Computed values

Crystal, Symmetry, Case, Method, Result, measured
SnGeN2, I-42d, -, DFT (PBEsol), lattice constant a 5.554 Å; lattice constant c 7.353 Å; density 6.425 g/cm³; mean distance to the nearest neighbour 2.039 Å, -
LaMn2B6, "Immm, #71", -, DFT (PBE), energy of formation -0.52 eV/atom, -
2H-LiNbS2, P63/mmc, -0.5% uniaxial strain along [0001], DFT (PBEsol), "energy relative to the unstrained cell 0.208 meV/atom; uniaxial stress, positive in tension -0.628 GPa", -
RuIr, "Pm-3m, #221", lattice fixed to that of RuAl, DFT (PBE), mean distance to the nearest neighbour 2.601 Å; mean distance from the Ir site to its 8 nearest neighbours 2.601 Å, -
ordered Si0.5Ge0.5, "R3m, #160", -, PET-MAD-S 1.6 (machine-learned potential), lowest optical phonon at the zone centre (negative if imaginary) 99.33 cm⁻¹, -
SrB2O3F2, "P63cm, #185", -, hybrid DFT (HSE06), energy of formation -3.07 eV/atom, -
NaInTe2, "I-42d, #122", -, DFT (r2SCAN), volume 38.4 Å³/atom, NaInTe2 (I4/mcm): volume 31.53 Å³/atom (diffraction)
Ba3Zr2Te3S4, "I4/mmm, #139", -, hybrid DFT (HSE06), computed band gap 0.79 eV, -